First-principles data

crystal & symmetry & functional & result & expt. \\
\hline
CsCuRu2O8 & R-3 & r2SCAN & Cu magnetic moment -0.42 μ_B; Ru magnetic moment 0.51 μ_B & - \\
monoclinic CoNi$_{4}$Cu$_{5}$ & C2/m & r2SCAN & Co magnetic moment 2.07 μ_B & - \\
rhombohedral V$_{3}$WTe$_{7}$Se & R3m & r²SCAN+rVV10 & Se magnetic moment -0.10 μ_B & - \\
tetragonal iron monoboride & I4$_{1}$/amd & r2SCAN & Fe magnetic moment 2.19 μ_B; B magnetic moment -0.04 μ_B & FeB (Pnma): ordered moment 1.1 μB (for Fe, 4 K, magnetisation) \\